{"compound": "AlTlPAs", "space_group": "R3m", "method": "MACE-MPA-0+D3(BJ) (machine-learned potential)", "volume [Å³ per atom]": 24.6}
{"compound": "UBa3LiS6", "space_group": "R-3c", "method": "r2SCAN+rVV10", "volume [Å³ per atom]": 27.1}
{"compound": "InSc2N3", "space_group": "P-3m1", "system": "(0001) biaxial strain, ε = -3.6%", "method": "LAK", "volume [Å³ per atom]": 11.5}
{"compound": "PbFCl-type CaHCl", "space_group": "P4/nmm", "method": "r2SCAN", "volume [Å³ per atom]": 16.7, "experiment": "volume = 16.96 Å³/atom (diffraction)"}
{"compound": "InNb3", "space_group": "Pm-3n", "method": "OFR2", "volume [Å³ per atom]": 18.3, "experiment": "volume = 18.64 Å³/atom (diffraction)"}
{"compound": "Ni3Ti", "space_group": "Pmmn", "method": "EAM (force field)", "volume [Å³ per atom]": 12.3, "experiment": "Ni3Ti (P63/mmc): volume = 11.67 Å³/atom (diffraction)"}
{"compound": "CeCuAsH", "space_group": "P-3m1", "method": "r2SCAN", "volume [Å³ per atom]": 16.3}
{"compound": "CuTi3", "space_group": "Pm-3m", "method": "vdW-DF-cx", "volume [Å³ per atom]": 15.1, "experiment": "CuTi3 (P4/mmm): volume = 15.53 Å³/atom (diffraction)"}
{"compound": "BiNa2Cs", "space_group": "P-3m1", "method": "r2SCAN+rVV10", "volume [Å³ per atom]": 38.2}
{"compound": "KCuSe", "space_group": "Cmcm", "method": "r2SCAN+rVV10", "volume [Å³ per atom]": 28.9, "experiment": "KCuSe (P63/mmc): volume = 24.06 Å³/atom (diffraction)"}
{"compound": "CaYbI4", "space_group": "C2/m", "method": "r2SCAN+rVV10", "volume [Å³ per atom]": 39.6}
{"compound": "Zr3GeC", "space_group": "Cmcm", "method": "r2SCAN", "volume [Å³ per atom]": 17.5}